Values from experiment

formula	unit cell volume (lab-measured)
MgGa2O4 (spinel, Fd-3m, Z = 8)	568.1 Å³, or 10.14 Å³ per atom
Cs2TlBr5 (Pnma, 64 atoms per cell, diffraction)	2428 Å³, or 37.94 Å³ per atom
Cs2CuBr4 (Pnma, 28 atoms per cell, diffraction)	1044 Å³, or 37.30 Å³ per atom
DyPbAu (F-43m, 12 atoms per cell, diffraction)	304.5 Å³, or 25.38 Å³ per atom
GaS (R3m, hexagonal axes, 12 atoms per cell, powder, X-ray diffraction)	262.6 Å³, or 21.88 Å³ per atom
NaTa3O8 (Ibam, Z = 4, diffraction)	530.4 Å³, or 11.05 Å³ per atom
Fe0.5Cu0.5Cr2S4 (alloy, cation-ordered spinel, F-43m, Z = 8, 298 K, neutron powder diffraction)	972.4 Å³, or 17.36 Å³ per atom
ZrRh3 (Pm-3m, Z = 1)	60.56 Å³, or 15.14 Å³ per atom
ThNF (R-3m, hexagonal axes, Z = 6)	281.7 Å³, or 15.65 Å³ per atom
Ba7F12Cl2 (P-6, Z = 1, single crystal, 294 K, single-crystal X-ray diffraction)	408.9 Å³, or 19.47 Å³ per atom
Al (fcc, Fm-3m, 4 atoms per cell, 298 K)	64 Å³, or 16.00 Å³ per atom
HgCr2S4 (spinel, Fd-3m, Z = 8)	1073 Å³, or 19.16 Å³ per atom
NdHg (B2, Pm-3m, 2 atoms per cell)	53.67 Å³, or 26.83 Å³ per atom
TbBi (Fm-3m, 8 atoms per cell, diffraction)	247.7 Å³, or 30.96 Å³ per atom
GeS2 (II, I-42d, 12 atoms per cell)	274.5 Å³, or 22.87 Å³ per atom
Yb2AlB6 (Pbam, 36 atoms per cell, diffraction)	374.9 Å³, or 10.41 Å³ per atom
KLiSO4 (P63, 14 atoms per cell, diffraction)	197.7 Å³, or 14.12 Å³ per atom
Co3Mo (P63/mmc, 8 atoms per cell, quoted from experiment)	93.56 Å³, or 11.69 Å³ per atom
Hf3Cd3AgF20 (P63/m, Z = 2, diffraction)	791.9 Å³, or 14.67 Å³ per atom
Ta6Ni16Ge7 (Mg6Cu16Si7 type, Fm-3m, Z = 4)	1500 Å³, or 12.93 Å³ per atom
MnH7C2PO8 (P21/c, Z = 4, 130 K, diffraction)	676.5 Å³, or 8.90 Å³ per atom
Ni18Bi3AsS16 (arsenohauchecornite, I4/mmm, Z = 2)	1140 Å³, or 15.00 Å³ per atom
TiCdO3 (R-3, hexagonal axes, Z = 6, diffraction)	355.6 Å³, or 11.85 Å³ per atom
AlH12N3O15 (C2/c, Z = 4, diffraction)	1194 Å³, or 9.63 Å³ per atom
SrPd2Ge2 (I4/mmm, 10 atoms per cell, X-ray diffraction)	196.8 Å³, or 19.68 Å³ per atom
AlP3O9 (I-43d, 208 atoms per cell, diffraction)	2532 Å³, or 12.17 Å³ per atom
Ba4NaB10BrO18F2 (P21/c, Z = 2, 296 K, diffraction)	889.4 Å³, or 12.35 Å³ per atom
Na3AgO2 (Ibam, 24 atoms per cell, diffraction)	353.7 Å³, or 14.74 Å³ per atom
LuRh2 (C15 Cu2Mg type, Fd-3m, Z = 8)	407.2 Å³, or 16.97 Å³ per atom
TaC (Fm-3m, Z = 4, polycrystal, X-ray diffraction)	88.32 Å³, or 11.04 Å³ per atom
ZrGeO4 (I41/a, 24 atoms per cell)	249.8 Å³, or 10.41 Å³ per atom
InAgP2Se6 (P-31c, Z = 2, diffraction)	485.2 Å³, or 24.26 Å³ per atom